Computed values

formula, space group, case, theory, remark, calculated band gap [eV], observed
orthorhombic LiBF₄, #63, -, DD-r²SCANH, -, 15.99, -
orthorhombic CsCu₂Br₃, #63, -, hybrid DFT (HSE06), -, 3.08, "optical gap = 3.89 eV (powder, photoluminescence excitation peak at room temperature)"
rock-salt SrS, Fm-3m, -0.75% biaxial strain in the (001) plane, DFT-PBE, -, 2.39, unstrained SrS (Fm-3m): band gap = 4.1 eV (298 K)
monoclinic PtPaSe₄, #10, -, r²SCAN+rVV10, -, 0.00, -
Lu2NbO5(OH), P2/c, -, DFT (r2SCAN), -, 4.18, -
BN, F-43m, -2% biaxial strain in the (110) plane, GW (G₀W₀@PBE), -, 5.83, "unstrained BN (cubic, F-43m): band gap = 6.4 eV"
monoclinic La₂Y₂N₃F₃, #6, uniaxial [001] strain of +0.8%, DFT-PBE, -, 1.97, -
orthorhombic RbCuZrTe₃, #36, -, hybrid DFT (HSE06), -, 0.71, -
rhombohedral SnHf₅N₈, #166, -2% biaxial strain parallel to (0001), DFT-PBE, -, 1.33, -
hexagonal KHgAs, #194, -, hybrid DFT (HSE06), -, 0.00, "band gap = 0.14 eV (single crystal, thermal activation fit of resistivity)"
cubic Rb₂WO₄, #227, -, GW (G₀W₀@r²SCAN), -, 7.25, -
rhombohedral NaHoO₂, #166, -, hybrid DFT (HSE06), 4f levels left out, 5.97, -
hexagonal ScReSi, #189, -, DFT (r2SCAN), -, 0.00, -
CuAlS2, P3m1, -, hybrid DFT (HSE06), -, 2.30, "CuAlS2 (I-42d): band gap = 3.49 eV (300 K, optical)"
tetragonal Al₂AsSb, #115, under 2 GPa pressure, PBE0, -, 1.97, -
alpha-SrSi₂, -, -, hybrid DFT (HSE06), -, 0.00, "band gap = 0.04 eV (SrSi2 type, thermal gap from carrier density at 180-300 K, Hall carrier density)"
monoclinic LaBr₂Cl, #11, -, r²SCAN+rVV10, -, 3.73, -
Ga2AsP, P-4m2, 4 + 4 superlattice, PBE+D3(BJ), -, 1.03, "GaP0.5As0.5 (alloy, F-43m): band gap = 2.05 eV"
monoclinic LiAlBr₄, #11, -, DFT-PBEsol, -, 4.25, -
cubic SrPdGe, #198, -, DFT (r2SCAN), -, 0.00, -
rhombohedral RbDyO₂, #166, -, hybrid DFT (HSE06), 4f levels left out, 5.07, -
Ti, P6/mmm, at 3 GPa, DFT-PBE, -, 0.00, "Ti (P63/mmc) at ambient pressure: band gap = 0 eV (a metal, no gap)"
tetragonal Ag₃AsS₄, #121, -, hybrid DFT (HSE06), -, 1.60, -
tetragonal Zn₂SSe, #115, -, HSE06@PBE, -, 2.51, -